Crystal  Symmetry  System  lab value  Functional  Remark  Result
rhombohedral RbYS$_{2}$  R-3m  -  -  PET-OMAD-S (machine-learned potential)  -  arithmetic mean of the Voigt and Reuss shear moduli 27.22 GPa; polycrystalline Young's modulus (Hill) 67.79 GPa; elastic stiffness constant C$_{11}$ 86.39 GPa; elastic stiffness constant C$_{12}$ 23.78 GPa; elastic stiffness constant C$_{13}$ 25.30 GPa; elastic stiffness constant C$_{33}$ 78.00 GPa
cubic CsLiSO$_{4}$  F-43m  -  -  r2SCAN  -  optical dielectric constant calculated with r2SCAN 2.27
orthorhombic Pb$_{2}$SnF$_{6}$  Aem2  -  -  r2SCAN  -  clamped-ion dielectric permittivity ε(∞) 3.45
tetragonal Li$_{3}$Ag$_{2}$H$_{3}$  I4/mmm  -  -  vdW-DF3-opt2  -  ρ$_{calc}$ 4.76 g cm⁻³; DOS at the Fermi level 0.086 per eV per atom
monoclinic Cu$_{2}$SiS$_{3}$  Cc  -  -  HSE06  -  formation energy per atom -0.58 eV atom⁻¹
cubic GdPt$_{5}$  F-43m  -  -  r2SCAN  the magnetic order is undecided  net spin moment 1.19 μB per atom
antifluorite Li$_{2}$O  -  -1% biaxial strain in the (001) plane  -  LDA  -  average electron effective mass 0.49 m0
RuNiGe2  P21/m  (001) surface, 18.9 Å film  -  PBEsol  -  electronic density of states near the Fermi level (within about 0.2 eV) 0.404 states/eV per atom
hexagonal Ta$_{3}$S$_{4}$  P6$_{3}$/mmc  -  -  r2SCAN+rVV10  -  ρ$_{calc}$ 9.37 g cm⁻³; energy of cohesion 6.45 eV atom⁻¹; DOS at the Fermi level 0.44 per eV per atom
hcp Y  P6$_{3}$/mmc  +1.5% biaxial strain in the (0001) plane  -  PBEsol  -  electronic density of states near the Fermi level (within about 0.2 eV) 1.896 states/eV per atom; mean Fermi speed 2.722 10⁵ m/s; Drude ħω_p (rms average over x, y and z) 4.134 eV; intraband plasma energy for polarisation parallel to the basal plane 3.446 eV; Drude plasma frequency for light polarized along c 5.247 eV; ⟨ρλ⟩ (orientational average) 10.12 10⁻¹⁶ Ω m²
Pb2SnTiSe6  Pmm2  -  -  SevenNet-0 (machine-learned potential)  -  formation energy per atom -0.58 eV atom⁻¹
trigonal CdHgSeTe  P3m1  -  -  HSEsol  -  calculated band gap E$_{g}$ 0.00 eV
monoclinic As$_{2}$Te$_{3}$  C2/m  two-dimensional crystal, 1 layer  -  PBE+D3(BJ)  -  energy of cleavage 0.56 J/m²
tetragonal Na$_{2}$LaZn$_{2}$P$_{3}$  I4/mmm  -  -  HSE06  -  calculated smallest direct gap 0.48 eV
fluorite CdF2  Fm-3m  +0.75% biaxial strain in the (001) plane  unstrained CdF2 (Fm-3m): highest zone-centre phonon = 315 cm⁻¹ (300 K, Raman scattering)  PBEsol  without LO-TO splitting  highest-frequency Γ mode without LO–TO splitting 309 cm-1
rhombohedral B$_{6}$P  R-3m  O$_\text{i}^{×}$ center, 28-atom cell, P-rich  -  WC  doubtful: it includes the strain energy of another functional's geometry  ΔE$_{f}$ -0.75 eV